Calculated properties

## Pt2MnZr [I-4m2, No. 119], (100) surface, thickness t = 5.9 Å
vdW-DF-C09 results
net magnetic moment μ: 0.9 Bohr magnetons per atom

## Ir13Co5Mn2 [R3m, No. 160]
DFT-r2SCAN results
net magnetic moment μ: 0.0 Bohr magnetons per atom

## CuTl2Cl2F2 [Cmce, No. 64]
r2SCAN+U+rVV10 results
net magnetic moment μ: 0.0 Bohr magnetons per atom

## HfZrV2Se8 [C2/m], sheet, 2 layers
HSE12s results
net magnetic moment μ: 0.2 Bohr magnetons per atom

## CrGdCsS3 [Cmcm, No. 63]
r2SCAN+rVV10 results
net magnetic moment μ: 0.0 Bohr magnetons per atom

## Co3Mn [I4/mmm, No. 139]
DFT-r2SCAN results
net magnetic moment μ: 2.3 Bohr magnetons per atom
experiment: Co0.75Mn0.25 (alloy, Fm-3m): saturation moment per atom 0.5 μB (magnetisation)

## YB [Pnma]
DFT-r2SCAN results
net magnetic moment μ: 0.0 Bohr magnetons per atom

## Cd2Sr4N [I41/amd, No. 141]
DFT-r2SCAN results
net magnetic moment μ: 0.0 Bohr magnetons per atom

## Fe8LaSr7O24 [Pm-3m, No. 221]
r2SCAN+U results
net magnetic moment μ: 0.8 Bohr magnetons per atom

## Bi2In2Sc5 [Cmce, No. 64]
r2SCAN+rVV10 results
net magnetic moment μ: 0.1 Bohr magnetons per atom

## PuTe2O6 [P21/c, No. 14]
DFT-r2SCAN results
net magnetic moment μ: 0.4 Bohr magnetons per atom

## CoRh2O4 [Fd-3m]
r2SCAN+U results
net magnetic moment μ: 0.0 Bohr magnetons per atom

## Zr4CuN2 [I4/mmm]
DFT-r2SCAN results
remark: the magnetic order is undecided
net magnetic moment μ: 0.0 Bohr magnetons per atom

## NaPuH2F6 [P21/c, No. 14]
DFT-r2SCAN results
net magnetic moment μ: 0.0 Bohr magnetons per atom

## BiCoO(PO4) [P21/c]
r2SCAN+U results
net magnetic moment μ: 0.0 Bohr magnetons per atom

## C6H23N3NiO7Te [P-1, No. 2]
B3LYP results
net magnetic moment μ: 0.0 Bohr magnetons per atom

## MnCo2Ge [Fm-3m], -2% biaxial strain in the (111) plane
HISS results
net magnetic moment μ: 1.9 Bohr magnetons per atom
experiment: unstrained MnCo2Ge (Fm-3m): saturation moment per atom 1.27 μB (magnetisation measurement)

## Hf5N2 [R-3m, No. 166]
DFT-r2SCAN results
net magnetic moment μ: 0.0 Bohr magnetons per atom

## La3PSe2 [Immm, No. 71]
DFT-r2SCAN results
net magnetic moment μ: 0.0 Bohr magnetons per atom

## Cd2CuCs3F9 [C2/m, No. 12]
r2SCAN+U results
net magnetic moment μ: 0.0 Bohr magnetons per atom

## Zr4HfMgN6 [C2/m, No. 12]
DFT-r2SCAN results
net magnetic moment μ: 0.0 Bohr magnetons per atom

## NpY2O6 [Immm, No. 71]
DFT-r2SCAN results
net magnetic moment μ: 0.1 Bohr magnetons per atom

## Ir4Ho3Sr2Si10 [P4/mbm, No. 127]
DFT-r2SCAN results
remark: 4f moments left out
net magnetic moment μ: 0.0 Bohr magnetons per atom

## HgAg2GeTe2S2 [C2, No. 5]
HSE06+D3 results
net magnetic moment μ: 0.0 Bohr magnetons per atom